First-principles data

r2SCAN0 run on Pb3Sn3Se2Te4 (space group C2/m), +3% biaxial strain in the (010) plane, other dimensions held finished: calculated smallest direct gap = 1.315 eV
LC-ωPBE run on CaS2C2O6F6 (space group R-3) finished: calculated smallest direct gap = 14.44 eV
GW (G0W0@PBE) run on ordered RbCl0.8I0.2 (space group C2/m), (100) face, 6.8-Å-thick slab (remark: doubtful) finished: calculated smallest direct gap = 6.192 eV
r2SCAN+rVV10 run on TlSe-type InGaTe2 (space group I4/mcm), (100) surface, 4.1 Å film finished: calculated smallest direct gap = 0.766 eV
HSE06 run on Mg2SeTe (space group P3m1), +2.25% shear strain between [0001] and [1-100] finished: calculated smallest direct gap = 2.625 eV
GW (G0W0@HSE06) run on Mg2NH (space group R-3m) finished: calculated smallest direct gap = 3.543 eV
TASK run on AlP (aluminum phosphide) (space group P42/mnm), (001) face, 11.7-Å-thick slab finished: calculated smallest direct gap = 2.747 eV; vs lab value: bulk AlP (F-43m): smallest direct gap = 3.62 eV
HSE06 run on Ca2PI (space group P-3m1) finished: calculated smallest direct gap = 2.185 eV
M05-2X run on CuBSSe (space group Cc), under an applied pressure of 16 GPa finished: calculated smallest direct gap = 4.464 eV
DD-r2SCANH run on C2H6Cl2SO (space group P21), under an applied pressure of 6 GPa finished: calculated smallest direct gap = 4.657 eV
mTASK run on GeSi5 (space group P2/c) finished: calculated smallest direct gap = 1.218 eV
HSE06 run on SrGeN2 (space group P21/c), (001) face, 13.1-Å-thick slab finished: calculated smallest direct gap = 2.566 eV
MVS run on MgCdZn3Te5 (space group R3m) finished: calculated smallest direct gap = 2.652 eV
r2SCAN+rVV10 run on Cd3Se2Te (space group Cc) finished: calculated smallest direct gap = 0.986 eV
sX-LDA run on PtS (space group P42/m) finished: calculated smallest direct gap = 1.271 eV; vs lab value: PtS (P42/mmc): band gap = 0.64 eV (thermal gap)
SCAN+rVV10 run on wurtzite-kesterite Ag2ZnSiS4 finished: calculated smallest direct gap = 2.238 eV; vs lab value: optical gap = 3.28 eV (at an unstated temperature, by diffuse reflectance spectroscopy)
LDA run on ordered In0.75Ga0.25Te, two-dimensional structure, uniaxial Δa/a0 = -1.5%, with a the shortest lattice vector finished: calculated smallest direct gap = 1.376 eV
HSE12+SOC run on SrTiN2 (space group P4/nmm), (100) face, 17.3-Å-thick slab finished: calculated smallest direct gap = 2.694 eV; vs lab value: bulk SrTiN2 (P4/nmm): band gap = 1.63 eV (polycrystal, optical absorption edge)
HSE06 run on Al2SnSe (space group I-42d), +3% biaxial strain in the (110) plane, other dimensions held finished: calculated smallest direct gap = 1.255 eV
EV93 run on La3AuS6 (space group P-1), (110) face, 10.7-Å-thick slab finished: calculated smallest direct gap = 0.957 eV
HSE06 run on CsPbBr3 (cesium lead bromide) (space group Cmcm), (100) face, 4.5-Å-thick slab finished: calculated smallest direct gap = 3.865 eV
HSE06+D3(BJ) run on N2S3O (space group Cc) finished: calculated smallest direct gap = 3.236 eV
HSE06+D3 run on LaF2I (space group R-3m), (0001) in-plane biaxial strain of -3% finished: calculated smallest direct gap = 4.525 eV
HSE06+D3(BJ) run on tetradymite-type Sb2SeTe2 (space group R-3m), under an applied pressure of 1 GPa (remark: doubtful: the gap is so narrow that the bands may be crossed or inverted) finished: calculated smallest direct gap = 0.083 eV; vs lab value: Sb2SeTe2 (R-3m) at ambient pressure: band gap = 0.34 eV (296 K, optical transmission)